According to r²SCAN, TlTa2S4 (Imm2) has an energy above the convex hull of 0.0 meV atom⁻¹, a cohesion energy of 5.41 eV/atom, a Fermi-level density of states of 0.31 per eV per atom, an unrenormalized Sommerfeld coefficient γ_0 of 5.18 mJ/(mol K²), a mass density of 7.26 g/cm³ and a DFT+SOC formation energy of -1.127 eV/atom.
At the r²SCAN level, MnFeIrSi (F-43m) shows an energy above the convex hull of 128 meV atom⁻¹, a cohesion energy of 5.33 eV/atom, a Fermi-level density of states of 0.42 per eV per atom, an unrenormalized Sommerfeld coefficient γ_0 of 4.00 mJ/(mol K²), a mass density of 11.12 g/cm³ and a DFT+SOC formation energy of -0.402 eV/atom.
According to r²SCAN, Sr3Pd4Si2 (C2/m) has an energy above the convex hull of 47 meV atom⁻¹, a cohesion energy of 4.18 eV/atom, a Fermi-level density of states of 0.48 per eV per atom, an unrenormalized Sommerfeld coefficient γ_0 of 10.17 mJ/(mol K²) and a mass density of 6.13 g/cm³.
According to r2SCAN, harmonic, at constant volume, Sc17B36Sb (R-3m) has a molar heat capacity at constant volume at 298 K (harmonic, r²SCAN) of 869 J/(mol K).
At the PBEsol+DMFT level, TiNb2Cd (P4_2/mmc) shows a Sommerfeld coefficient γ of 16.872 mJ/(mol K²).
According to r2SCAN+DMFT at 600 K with a fixed double counting, paramagnetic, ThCr2Si2-type BaPd2As2 has a DMFT gap in the paramagnetic phase of 0.0 eV, a DFT+DMFT mass enhancement factor of 1.03, a DMFT Sommerfeld coefficient per mole of formula units of 5.1 mJ/(mol K²), a largest equal-time local moment ⟨m_z²⟩^(1/2) from dynamical mean-field theory (DMFT) of 0.70 μB and a largest long-lived local moment along one axis in paramagnetic DMFT of 0.02 μB. Measurements on BaPd2As2 (I4/mmm) find a band gap of 0 eV (a metal, no gap) and a Sommerfeld coefficient of 6.1 mJ/(mol K²) (by heat capacity, on single crystals).
According to r²SCAN, Rh3Zn7 (C2/m) has an energy above the convex hull of 14 meV atom⁻¹, a cohesion energy of 3.06 eV/atom, a Fermi-level density of states of 0.26 per eV per atom, an unrenormalized Sommerfeld coefficient γ_0 of 6.2 mJ/(mol K²) and a mass density of 9.43 g/cm³.
According to r²SCAN, Ni2InSn2 (Pmmn) has an energy above the convex hull of 93 meV atom⁻¹, a cohesion energy of 3.76 eV/atom, a Fermi-level density of states of 0.29 per eV per atom, an unrenormalized Sommerfeld coefficient γ_0 of 3.40 mJ/(mol K²), a mass density of 8.66 g/cm³ and a DFT+SOC formation energy of -0.109 eV/atom.
According to r²SCAN, dinickel phosphide (Ni2P) (Fm-3m) has an energy above the convex hull of 0.0 meV atom⁻¹, a cohesion energy of 4.75 eV/atom, a Fermi-level density of states of 0.76 per eV per atom, an unrenormalized Sommerfeld coefficient γ_0 of 5.40 mJ/(mol K²) and a mass density of 7.00 g/cm³. In the lab, Ni2P (hexagonal, P-62m) shows a density of 7.33 g/cm³.
According to r²SCAN, TiPtZn (P-3m1) has an energy above the convex hull of 10 meV atom⁻¹, a cohesion energy of 4.72 eV/atom, a Fermi-level density of states of 0.30 per eV per atom, an unrenormalized Sommerfeld coefficient γ_0 of 2.13 mJ/(mol K²), a mass density of 11.2 g/cm³ and a DFT+SOC formation energy of -0.766 eV/atom.
At the r²SCAN level, Zr2MoGe2 (P4/mbm) shows an energy above the convex hull of 14 meV atom⁻¹, a cohesion energy of 5.69 eV/atom, a Fermi-level density of states of 0.30 per eV per atom, an unrenormalized Sommerfeld coefficient γ_0 of 3.55 mJ/(mol K²) and a mass density of 7.88 g/cm³.
At the r²SCAN level, Y5RuPt2 (Pbam) shows an energy above the convex hull of 13 meV atom⁻¹, a cohesion energy of 5.61 eV/atom, a Fermi-level density of states of 0.58 per eV per atom, an unrenormalized Sommerfeld coefficient γ_0 of 10.96 mJ/(mol K²), a mass density of 7.96 g/cm³ and a DFT+SOC formation energy of -0.812 eV/atom.
At the r²SCAN level, YRh3Al2 (P6/mmm) shows an energy above the convex hull of 124 meV atom⁻¹, a cohesion energy of 5.55 eV/atom, a Fermi-level density of states of 0.47 per eV per atom, an unrenormalized Sommerfeld coefficient γ_0 of 6.72 mJ/(mol K²) and a mass density of 7.48 g/cm³.
According to r2SCAN+U, Ni2PdF8 (C2/m) has an entropy of lattice vibrations at 50 K of 15 J/(mol K), an entropy of lattice vibrations at 100 K of 60 J/(mol K), an entropy of lattice vibrations at 200 K of 160 J/(mol K), an entropy of lattice vibrations at 298 K of 242 J/(mol K), an entropy of lattice vibrations at 600 K of 414 J/(mol K) and an entropy of lattice vibrations at 1000 K of 549 J/(mol K).
According to r²SCAN, Li2V3WN6 (C2/m) has an energy above the convex hull of 2 meV atom⁻¹, a cohesion energy of 5.55 eV/atom, a Fermi-level density of states of 0.23 per eV per atom, an unrenormalized Sommerfeld coefficient γ_0 of 6.5 mJ/(mol K²), a mass density of 6.99 g/cm³ and a DFT+SOC formation energy of -1.060 eV/atom.
At the r²SCAN level, V4Cr2C3As3 (C2/c) shows an energy above the convex hull of 117 meV atom⁻¹, a cohesion energy of 5.19 eV/atom, a Fermi-level density of states of 0.52 per eV per atom, an unrenormalized Sommerfeld coefficient γ_0 of 14.6 mJ/(mol K²) and a mass density of 6.70 g/cm³.
According to r²SCAN, W5N6 (P6_3/mcm) has an energy above the convex hull of 10 meV atom⁻¹, a cohesion energy of 6.74 eV/atom, a Fermi-level density of states of 0.07 per eV per atom, an unrenormalized Sommerfeld coefficient γ_0 of 1.8 mJ/(mol K²), a mass density of 14.41 g/cm³ and a DFT+SOC formation energy of -0.482 eV/atom.
According to r²SCAN, Sr3Mg4Ga4 (Immm) has an energy above the convex hull of 38 meV atom⁻¹, a cohesion energy of 2.49 eV/atom, a Fermi-level density of states of 0.61 per eV per atom, an unrenormalized Sommerfeld coefficient γ_0 of 15.8 mJ/(mol K²) and a mass density of 3.74 g/cm³.
At the r2SCAN+rVV10 level, amorphous Sb33Ge5Te62 (remark: a learned potential made the glass) shows a vibrational entropy at 300 K of 6.05 k_B per atom and a zero-point energy per atom of 17.1 meV atom⁻¹.
According to r²SCAN, BaPdCuSi2 (I-4m2) has an energy above the convex hull of 119 meV atom⁻¹, a cohesion energy of 4.32 eV/atom, a Fermi-level density of states of 0.51 per eV per atom, an unrenormalized Sommerfeld coefficient γ_0 of 6.05 mJ/(mol K²) and a mass density of 6.19 g/cm³.
According to r²SCAN, CuAl alloyed with Pd at 1 of 10 Cu positions and Bi at 3 of 10 Al positions (remark: it fails the test of stability) has a relative volume of formation of -4.82 %, an enthalpy of formation from the elements of -0.0657 eV/atom and a ΔE vs. competing phases of 0.2044 eV/atom.
At the r²SCAN level, Ba3Sn2 (P4_32_12) shows an entropy of lattice vibrations at 50 K of 58.5 J/(mol K), an entropy of lattice vibrations at 100 K of 128.0 J/(mol K), an entropy of lattice vibrations at 200 K of 209.5 J/(mol K), an entropy of lattice vibrations at 298 K of 258.0 J/(mol K), an entropy of lattice vibrations at 600 K of 345.0 J/(mol K) and an entropy of lattice vibrations at 1000 K of 408.5 J/(mol K).
At the r2SCAN+rVV10 level, Ca2La2Sb2N (I4/mmm) shows an energy above the convex hull of 0.0 meV atom⁻¹, a cohesion energy of 4.74 eV/atom, a Fermi-level density of states of 0.47 per eV per atom, an unrenormalized Sommerfeld coefficient γ_0 of 7.77 mJ/(mol K²), a mass density of 5.43 g/cm³ and a DFT+SOC formation energy of -1.412 eV/atom.
According to r²SCAN, Sc3Cu2Al7 (R-3m) has an energy above the convex hull of 16 meV atom⁻¹, a cohesion energy of 4.21 eV/atom, a Fermi-level density of states of 0.43 per eV per atom, an unrenormalized Sommerfeld coefficient γ_0 of 12.0 mJ/(mol K²) and a mass density of 3.72 g/cm³.
According to r2SCAN+rVV10, Al(OH)2Cl·2H2O (C2/c) has an entropy of lattice vibrations at 50 K of 13 J/(mol K), an entropy of lattice vibrations at 100 K of 42 J/(mol K), an entropy of lattice vibrations at 200 K of 102 J/(mol K), an entropy of lattice vibrations at 298 K of 158 J/(mol K), an entropy of lattice vibrations at 600 K of 290 J/(mol K) and an entropy of lattice vibrations at 1000 K of 407 J/(mol K).
According to r²SCAN, Pd2AuSi4 (R-3m) has an energy above the convex hull of 152 meV atom⁻¹, a cohesion energy of 4.47 eV/atom, a Fermi-level density of states of 0.27 per eV per atom, an unrenormalized Sommerfeld coefficient γ_0 of 4.41 mJ/(mol K²), a mass density of 7.57 g/cm³ and a DFT+SOC formation energy of -0.154 eV/atom.
At the r2SCAN+rVV10 level, Tl6SBr4 (P4/mnc) shows an entropy of lattice vibrations at 50 K of 183 J/(mol K), an entropy of lattice vibrations at 100 K of 340 J/(mol K), an entropy of lattice vibrations at 200 K of 520 J/(mol K), an entropy of lattice vibrations at 298 K of 627 J/(mol K), an entropy of lattice vibrations at 600 K of 817 J/(mol K) and an entropy of lattice vibrations at 1000 K of 958 J/(mol K). In experiments on Tl6SBr4 (P4/mnc), the standard entropy is 644 J/(mol K) (298 K, EMF).
At the r²SCAN level, NiAgZn6 (P4/mmm) shows an energy above the convex hull of 61 meV atom⁻¹, a cohesion energy of 2.13 eV/atom, a Fermi-level density of states of 0.24 per eV per atom, an unrenormalized Sommerfeld coefficient γ_0 of 4.56 mJ/(mol K²) and a mass density of 8.49 g/cm³.
According to r2SCAN, harmonic, at constant volume, NiMn5N5 (P4/mmm) has a molar heat capacity at constant volume at 298 K (harmonic, r²SCAN) of 222 J/(mol K).
According to r²SCAN, calcium oxalate (CaC2O4) (Pmna) has an entropy of lattice vibrations at 50 K of 11.2 J/(mol K), an entropy of lattice vibrations at 100 K of 35.7 J/(mol K), an entropy of lattice vibrations at 200 K of 83.3 J/(mol K), an entropy of lattice vibrations at 298 K of 121.8 J/(mol K), an entropy of lattice vibrations at 600 K of 208.6 J/(mol K) and an entropy of lattice vibrations at 1000 K of 285.6 J/(mol K).
At the r2SCAN+rVV10, harmonic level, Ba2HfS4 (I4/mmm) shows a ratio of the frequencies just above and just below the lowest phonon gap in r2SCAN (1 for a gapless spectrum) of 1.16, a vibrational zero-point energy at the r²SCAN level of 29.2 meV atom⁻¹ and a DFT (r2SCAN) vibrational entropy at T = 298 K of 266.0 J/(mol K).
At the r²SCAN level, LaPt2Sb2 (P21/m) shows an energy above the convex hull of 8 meV atom⁻¹, a cohesion energy of 5.07 eV/atom, a Fermi-level density of states of 0.35 per eV per atom, an unrenormalized Sommerfeld coefficient γ_0 of 4.05 mJ/(mol K²), a mass density of 11.15 g/cm³ and a DFT+SOC formation energy of -0.965 eV/atom.